Simulation summary

MgRhAl3 (Pnma) by r²SCAN -> cell volume per atom 17.0 Å³ per atom
AgBr2K (#123), 1 + 1 superlattice by WC -> cell volume per atom 27.9 Å³ per atom
SC16 GaAs (Pa-3) by PET-OMAD-S (machine-learned potential) -> cell volume per atom 20.9 Å³ per atom [expt.: GaAs (F-43m): volume = 22.59 Å³/atom (diffraction)]
ZrSn2S3Se3 (P3m1) by rVV10 -> cell volume per atom 25.2 Å³ per atom
CaEu2TeO6 (R-3) by r²SCAN -> cell volume per atom 13.9 Å³ per atom
Al2BaSe4 (#40) by GGA-PBEsol -> cell volume per atom 29.4 Å³ per atom
FeIr (#141) by r²SCAN -> cell volume per atom 13.2 Å³ per atom
Cd4SnSe5 (I-4) by HSE -> cell volume per atom 30.7 Å³ per atom
CuO6Pr2Ta (#14) by r²SCAN -> cell volume per atom 13.4 Å³ per atom
O8SrTe3 (#84) by r²SCAN -> cell volume per atom 13.3 Å³ per atom [expt.: volume = 13.15 Å³/atom (295 K, diffraction)]
AsCoTe (#31) by r²SCAN -> cell volume per atom 18.4 Å³ per atom
Cs2O6PbTe2 (#166) by r²SCAN -> cell volume per atom 22.2 Å³ per atom
CdCl2CsNO3 (#194) by r2SCAN+rVV10 -> cell volume per atom 23.4 Å³ per atom
Br4GeI3 (#38) by r2SCAN+rVV10 -> cell volume per atom 39.0 Å³ per atom
Cu3InMg2 (#194) by r²SCAN -> cell volume per atom 16.0 Å³ per atom
Co2K6O5 (#136) by r2SCAN+rVV10 -> cell volume per atom 19.1 Å³ per atom [expt.: volume = 19.91 Å³/atom (293 K, diffraction)]
Sc2GeSe4 (R-3m) by LDA -> cell volume per atom 24.0 Å³ per atom
AuPdZn (#8), -1.5% biaxial strain in the (001) plane by HSEsol -> cell volume per atom 14.7 Å³ per atom
C15 CePt2 by BEEF-vdW -> cell volume per atom 20.1 Å³ per atom
indium monoxide (#139) by HSE -> cell volume per atom 18.2 Å³ per atom
WIrO4 (Cmmm), +1% biaxial strain in the (100) plane by GGA-PBEsol -> cell volume per atom 11.2 Å³ per atom
AsAuSr (#187) by revTPSS -> cell volume per atom 24.7 Å³ per atom
Mg5AgAu2 (Pbam) by r²SCAN -> cell volume per atom 18.4 Å³ per atom
Al2Au6Pd (#12) by r²SCAN -> cell volume per atom 16.5 Å³ per atom